Computed values

Formula, Space group, System, Method, Remark, Result, lab value
wurtzite-type GaN(10−10)–Pt3Sn(111) interface, -, -, r2SCAN+rVV10, -, spacing 2.19 Å, -
cubic TaMnRuIr, "F-43m, #216", -, r²SCAN, -, mean Bader basin volume (Ta) 12.4 Å³; mean Bader basin volume (Mn) 10.2 Å³; mean Bader basin volume (Ru) 17.1 Å³; mean Bader basin volume (Ir) 20.3 Å³, -
orthorhombic La2NiCu3, "Pmm2, #25", -, r²SCAN, -, interband ε2 (0.5 eV) 46; interband ε2 (0.75 eV) 48; interband ε2 (1 eV) 42; interband ε2 (1.25 eV) 33; interband ε2 (1.5 eV) 22; interband ε2 (2 eV) 15, -
Ba2GeBr6, P21/c, -, r2SCAN+rVV10, -, electron mass (along b) 0.80 m_e; electron mass (at 6° from the normal to the ab plane) 1.1 m_e; electron mass (at 6° from a) 2.7 m_e, -
orthorhombic chromium diboride (CrB2), "Pbam, #55", -, r²SCAN, -, density 4.77 g/cm³; energy above competing phases 205 meV/atom; cohesive energy 5.44 eV/atom; states at Fermi level 0.20 per eV per atom, CrB2 (P6/mmm): density = 5.22 g/cm³ (pycnometry)
Ni2Pt3, P-1, -, r²SCAN, -, density 17.03 g/cm³; energy above competing phases 40 meV/atom; cohesive energy 5.36 eV/atom; states at Fermi level 0.83 per eV per atom, -
trigonal Y3Cu2Zn, "P-3m1, #164", -, r²SCAN, "metallic, and in good metals electrons carry most of the heat", bulk over shear modulus 1.95; longitudinal sound speed 4.50 km/s; transverse sound speed 2.48 km/s; mean sound speed 2.76 km/s; Debye temperature 297 K; minimum lattice thermal conductivity 0.68 W/(m K), -
monoclinic Ba3Ta2S8, "P2/m, #10", -, r2SCAN+rVV10, -, volume 25.1 Å³/atom, volume = 25.06 Å³/atom (diffraction)
Sc8GeTe3, Pm, -, r²SCAN, -, nearest neighbours (Sc–Ge) 2.75 Å; nearest neighbours (Sc–Te) 2.84 Å, -
monoclinic KGeICl2, "P2_1/m, #11", -, r2SCAN+rVV10, -, "electrons per atom (filled shells, K 3p) 6.0; band centre from the valence band top (filled shells, K 3p) -12.83 eV; electrons per atom (filled shells, Ge 4s) 1.8; band centre from the valence band top (filled shells, Ge 4s) -6.14 eV; electrons per atom (filled shells, Ge 4p) 1.8; electrons per atom (filled shells, I 5p) 5.3", -
vacancy-ordered double perovskite cesium tellurium bromide, -, -, r2SCAN+rVV10, -, mean phonon frequency (Cs) 49 cm-1; mean phonon frequency (Te) 139 cm-1; mean phonon frequency (Br) 89 cm-1, -
Zn3GaAlSe6, R3, -, r²SCAN, -, highest polar longitudinal frequency 363 cm-1, -
triclinic Ca3Fe2Mo2O12, "P1, #1", -, r2SCAN+U, -, elastic constant (C11) 243 GPa; elastic constant (C12) 105 GPa; elastic constant (C13) 96.7 GPa; elastic constant (C22) 252 GPa; elastic constant (C23) 99.5 GPa; elastic constant (C33) 252 GPa, -
LiCaMgSiN3, C2/m, holes, r2SCAN + spin-orbit coupling, -, Seebeck coefficient at 900 K (doping 1e+18 per cm³) 712 μV/K; Seebeck coefficient at 900 K (doping 1e+19 per cm³) 514 μV/K; Seebeck coefficient at 900 K (doping 1e+20 per cm³) 319 μV/K; Seebeck coefficient at 900 K (doping 1e+21 per cm³) 143 μV/K, -
orthorhombic Mg8Zn2In, "Immm, #71", -, r²SCAN, -, "electrons per atom (filled shells, Zn 3d) 10; band centre from the Fermi level (filled shells, Zn 3d) -7.55 eV; electrons per atom (filled shells, In 5s) 1.7; band centre from the Fermi level (filled shells, In 5s) -5.92 eV; electrons per atom (filled shells, In 5p) 3.9; band centre from the Fermi level (filled shells, In 5p) -2.66 eV", -
tetragonal Hg3CdSe4, "I-42m, #121", -, r2SCAN+rVV10, -, energy of formation -0.35 eV/atom, -
monolayer MoSTe stacked on monolayer MoSeTe, -, -, r2SCAN+rVV10 with HSE06 band edges, -, electron barrier from the lower sheet into the upper 0.137 eV, -
a-O66.67Zr33.33, -, "scandium substituting for zirconium, avg. over sites", HSE06, this method failed its lab check; a learned potential made the glass, transition level above valence band (0/-1) 1.04 eV; transition level below conduction band (0/-1) 4.17 eV, -
tetragonal CrRu4Al3, "I4/mmm, #139", -, r²SCAN, -, states at the Fermi level 0.45 per eV per atom, -
hexagonal ErHg3, "P6_3/mmc, #194", -, r²SCAN, -, width of hyperbolic range 0.00 eV; mean interband ε2 from 800 to 2500 nm 50, -
orthorhombic TiSnSb, "Fddd, #70", -, r²SCAN, -, "electrons per atom (filled shells, Ti 3d) 3.0; band centre from the Fermi level (filled shells, Ti 3d) -1.36 eV; electrons per atom (filled shells, Sn 5s) 1.5; band centre from the Fermi level (filled shells, Sn 5s) -6.94 eV; electrons per atom (filled shells, Sn 5p) 2.6; band centre from the Fermi level (filled shells, Sn 5p) -2.78 eV", -
triclinic Bi3TaO7, "P-1, #2", p-type transport, HSE06 + spin-orbit coupling, -, highest power factor over relaxation time (300 K) 15 ×10¹⁰ W/(m K² s); highest power factor over relaxation time (600 K) 24 ×10¹⁰ W/(m K² s); highest power factor over relaxation time (900 K) 26 ×10¹⁰ W/(m K² s), -
Sr2InHfO6, P21/c, -, r²SCAN, -, "electrons per atom (filled shells, In 5s) 0.5; band centre from the Fermi level (filled shells, In 5s) -4.82 eV; electrons per atom (filled shells, In 5p) 0.7; band centre from the Fermi level (filled shells, In 5p) -2.90 eV; electrons per atom (filled shells, Hf 5d) 1.8; band centre from the Fermi level (filled shells, Hf 5d) -2.53 eV", -
K4EuP2S8, Ibam, -, r2SCAN+rVV10, -, "electrons per atom (filled shells, K 3p) 6.0; band centre from the valence band top (filled shells, K 3p) -15.48 eV; electrons per atom (filled shells, Eu 5d) 1.3; electrons per atom (filled shells, Eu 4f) 7.0; band centre from the valence band top (filled shells, Eu 4f) -0.09 eV; electrons per atom (filled shells, P 3p) 2.8", -